Computed values

Li2Cr3Si3 (#193)
functional: r2SCAN
magnetic moment per atom: 0.00 μB per atom

K3SbS4 (I-43m)
functional: r2SCAN+rVV10
remark: elastically unstable
second-order elastic constant C11: 45.6 GPa
second-order elastic constant C12: 7.0 GPa
second-order elastic constant C44: -1.2 GPa

C9H11NO6S (#2)
functional: r2SCAN+rVV10
second-order elastic constant C44: 12.2 GPa
second-order elastic constant C55: 4.3 GPa
second-order elastic constant C66: 5.8 GPa
second-order elastic constant C14: -0.9 GPa
second-order elastic constant C15: -0.4 GPa
second-order elastic constant C16: 0.0 GPa

La2IrAu (P21/m)
functional: r2SCAN
shear modulus: 19.2 GPa
elastic modulus (E): 53.0 GPa
transverse contraction ratio: 0.38
crystal density: 10.6 g/cm3
bulk modulus under hydrostatic loading: 72.0 GPa
elastic anisotropy (universal index): 0.86

Ca2YIn2 (P4/mbm)
functional: r2SCAN
atomic volume: 30.6 A^3/atom

CrAsS3 (#62)
functional: r2SCAN+rVV10
electron band mass: 0.54 mₑ

Y2CoF8 (#12), (11-1) face, top layer F, then YF, F and F, from the bulk band edges
functional: HSE06
E_vac − E_CBM: 2.32 eV

Sb3SeBr4Cl3 (#156)
functional: r2SCAN+rVV10
energy separation between the two highest valence bands: 0.19 eV

cuprostibite (Cu2Sb)
functional: r2SCAN
maximum phonon frequency: 208 cm-1
⟨ω_ph⟩: 124 cm-1
equivalent Debye temperature for the first phonon frequency moment: 238 K
largest phonon band gap: 0 cm-1
energy of zero-point lattice vibrations: 23.1 meV atom⁻¹
specific heat at constant volume at 298 K: 0.291 kJ/(kg K)

Ta6PdAu (#200), 197Au Mössbauer spectrum
functional: r2SCAN
ΔE_Q(Au): 0.00 mm/s

SnGeS2 (Pmn21)
functional: r2SCAN and r2SCAN+rVV10
largest electro-optic tensor element r_ij: 2.69 pm/V
maximum n³r: 108 pm/V
maximum electro-optic figure of merit n³r/ε (ε along the field): 4.06 pm/V

ScCuSn (#189)
functional: r2SCAN
E_f: -0.52 eV/atom

CsBaSb (#62), temperature: 300
functional: Boltzmann equation in PET-MAD, on a structure that the potential relaxed and DFT didn't
direction-averaged lattice thermal conductivity at room temperature from the phonon BTE with a machine-learning interatomic potential: 1.09 W/(m K)
BTE-calculated κ_latt in the direction of easiest heat flow at room temperature (ML interatomic potential): 1.45 W/(m K)
lowest directional lattice thermal conductivity at room temperature from the Boltzmann transport equation with a machine-learning interatomic potential: 0.79 W/(m K)
max/min LTC anisotropy at room temperature (MLIP-BTE): 1.83
orientation-averaged phonon thermal conductivity at room temperature excluding phonon-isotope scattering (BTE with MLIP force constants): 1.09 W/(m K)
MLIP-BTE average phonon linewidth normalized by frequency at room temperature: 1.90 %

Ba6BiB3S12 (#14)
functional: PBE
atomic volume: 26.4 A^3/atom
experiment: volume 25.68 Å³/atom (293 K, diffraction)

TiCrAs2 (#164), (10-10) face
functional: r2SCAN
γ_surf: 1.19 J/m^2

Pd2PtZn8 (C2/m)
functional: r2SCAN
D(E_F) with spin-orbit interaction: 0.26 per eV per atom

BaSi2O5 (C2/c), K on Ba's site, site 8f at 0.16 0.45 0.44
functional: DD-RSH-CAM
remark: further charges may be stable
(0/-) charge transition level above the VBM: 2.78 eV
(0/-) charge transition level below the CBM: 6.34 eV

CaMnTi8(PO4)12 (#148)
functional: r2SCAN+U
Ca-site V_zz: -4.89 ×10²¹ V/m²
EFG asymmetry parameter η at the Ca site: 0.00
size of the Ca NMR quadrupolar coupling C_Q: 4.82 MHz
highest NQR transition frequency for Ca: 1.03 MHz
Mn-site V_zz: -4.76 ×10²¹ V/m²
EFG asymmetry parameter η at the Mn site: 0.00

mitrofanovite Pt3Te4
functional: r2SCAN+rVV10
unscreened plasma energy of the conduction electrons: 4.47 eV
minimum unscreened plasma energy over polarizations: 3.08 eV
first (lowest) plasmon energy: 19.56 eV
negative of the ratio of the real to the imaginary part of the permittivity at 633 nm: 0.27
solar absorptance α_s (opaque): 35 %
fraction of daylight transmitted by a 10-nm-thick film: 19 %

KLiPdO2 (C2/m)
functional: HSE06
lowest zone-centre optic mode frequency (negative when imaginary): -38.80 cm-1

SnGeTiO6 (#149), on the lattice of SnGeSiO6
functional: PBEsol
lowest zone-centre optic mode frequency (negative when imaginary): 105.0 cm-1

Cs2CeYSe4 (#164)
functional: r2SCAN+rVV10
effective density of states in the valence band at room temperature: 1.1e+21 cm^-3
VB1–VB2 splitting in the spin channel of the VBM: 1.60 eV
separation of the valence-band edges of the two spin channels: 1.55 eV

BaLaGaS4 (P21/m), holes
functional: r2SCAN with spin–orbit coupling
thermopower S with 1e+18 carriers/cm³ at room temperature: 538 μV K⁻¹
thermopower S with 1e+19 carriers/cm³ at room temperature: 341 μV K⁻¹
thermopower S with 1e+20 carriers/cm³ at room temperature: 160 μV K⁻¹
thermopower S with 1e+21 carriers/cm³ at room temperature: 30 μV K⁻¹

CdGaIO6 (#163)
functional: r2SCAN
valence-band hole effective mass within the ab plane: 5.0 mₑ
c-axis hole effective mass: 3.9 mₑ

AgNi2F6 (#2)
functional: r2SCAN+U
effective density of states in the valence band at room temperature: 1.6e+20 cm^-3
VB1–VB2 splitting in the spin channel of the VBM: 0.08 eV
separation of the valence-band edges of the two spin channels: 0.21 eV

glassy Ta–O (28.6 at.% Ta and 71.4 at.% O), interstitial Ni atom
functional: HSE06
remark: this method missed its lab check; a learned potential made the glass; only 2 of 6 sites gave a value
std. dev. over sites, vertical level vs. VBM, +2 → +3: 0.28 eV

C13H10CdFNO5 (#2)
functional: r2SCAN+rVV10 shifted to the HSE06 gap
refractive index n for 589 nm light polarised at 41° to the c axis: 1.52
principal refractive index at 589 nm (15° from a): 1.90
principal refractive index at 589 nm (49° from b): 1.91

thiospinel CoRh2S4 (Fd-3m), (110) surface, ending in CoRhS2 over S
functional: r2SCAN
electron work function: 5.40 eV

BaCuSi2As3 (#62)
functional: r2SCAN
Ba-site V_zz: -3.76 ×10²¹ V/m²
EFG asymmetry parameter η at the Ba site: 0.03
size of the Ba NMR quadrupolar coupling C_Q: 21.5 MHz
highest NQR transition frequency for Ba: 10.7 MHz
Cu-site V_zz: 5.47 ×10²¹ V/m²
EFG asymmetry parameter η at the Cu site: 0.10

Sc14ZrNb (Amm2)
functional: r2SCAN
E_f: 0.08 eV/atom

InNbO4 (#12)
functional: r2SCAN
E_f: -2.46 eV/atom

Y6NiSn2 (#189)
functional: r2SCAN
Ni-site V_zz: 7.21 ×10²¹ V/m²
EFG asymmetry parameter η at the Ni site: 0.00
size of the Ni NMR quadrupolar coupling C_Q: 28.2 MHz
highest NQR transition frequency for Ni: 14.1 MHz
Sn-site V_zz: 10.2 ×10²¹ V/m²
EFG asymmetry parameter η at the Sn site: 0.00